Simulation summary

Within r²SCAN, KNaAl2O(AsO4)2 (Pnma) is found to have a r.m.s. amplitude of vibration of potassium parallel to the a axis at 298 K of 0.129 Å, a u_rms(K) along b at 298 K of 0.169 Å, an rms vibrational amplitude of potassium in the c direction at 298 K of 0.119 Å, a r.m.s. amplitude of vibration of sodium parallel to the a axis at 298 K of 0.171 Å, a u_rms(Na) along b at 298 K of 0.174 Å and an rms vibrational amplitude of sodium in the c direction at 298 K of 0.123 Å.
Within G0W0+BSE, BClBrI (P2_1/m, #11) (-0.5% biaxial strain in the (010) plane) is found to have a binding energy of the lowest Q = 0 exciton of 2.565 eV, a lowest optically allowed excitonic transition energy of 5.160 eV and a refractive index n at 589 nm with electron-hole interaction of 1.712.
Within the learned potential PET-OMATPES, at its own relaxed structure and not DFT's, NiB7 (C2/m) is found to have a V0 (MLIP-relaxed structure) of 7.89 Å3/atom, a formation energy from a machine learning potential at its own optimized geometries of 0.067 eV per atom and a machine-learned force field energy above the hull of competing phases at MLFF-optimised geometries of 129 meV atom⁻¹.
Ba2CaCdC4O12 (Pm, #6) was studied in r²SCAN (remark: doubtful), where its harmonic average of the effective mass of holes over crystal directions equals 2.622 m_0.
the indium nitride InN (-1.5% uniaxial strain along [1-100]) was studied in r²SCAN, where its V/N equals 15.6 Å3/atom. In experiments on unstrained InN (P63mc), the volume is 15.39 Å³/atom (diffraction).
Within r²SCAN, Sc4FeCu3 (P4/mmm) is found to have a maximum local spin magnetic moment μ_spin within a sphere of 2.34 μB.
Se on Tl's site in Tl2GeSe3 (P-1) (site 2i at 0.11 0.44 0.33, in the growth that favours it most) was studied in r2SCAN+rVV10 with HSE06 band edges, where its defect formation energy at mid-gap equals 1.17 eV.
Within r²SCAN, ZnGeTeO6 (P312) is found to have a square root of the per-axis mean-square displacement (MSD) of Zn at 298 K of 0.087 Å, a square root of the per-axis mean-square displacement (MSD) of Ge at 298 K of 0.062 Å, a square root of the per-axis mean-square displacement (MSD) of Te at 298 K of 0.056 Å and a square root of the per-axis mean-square displacement (MSD) of O at 298 K of 0.072 Å.
Co2CuGe2 (Pnma) (wavelength: 633, thickness: 10) was studied in r²SCAN, where its minimum plasma energy over polarizations equals 2.11 eV, its intermediate-to-maximum principal plasma frequency ratio equals 0.55, its optical reflectance for 633 nm light equals 53 %, its localised surface plasmon Q factor (−ε1/ε2) for 633 nm light equals 0.04, its CIE L* equals 75 and its red–green coordinate a* equals 2.
Within r2SCAN+rVV10 with HSE06 band edges, F on S's site in β-GaS (P63/mmc) is found to have a (0/+) level relative to the valence band maximum of 1.21 eV, a (0/+) level's depth below the conduction band minimum of 1.12 eV, a (-/0) level relative to the valence band maximum of 1.36 eV and a (-/0) level's depth below the conduction band minimum of 0.97 eV.
the barium gallium selenide Ba3Ga2Se6 (C2/c, #15) was studied in r2SCAN+rVV10, where its max. phonon frequency equals 291 1/cm and its maximum ωLO(Γ) equals 291 1/cm.
Within r²SCAN, the (110) surface of Nb3Fe20B6 (Fm-3m) is found to have a surface formation energy of 2.69 J/m2.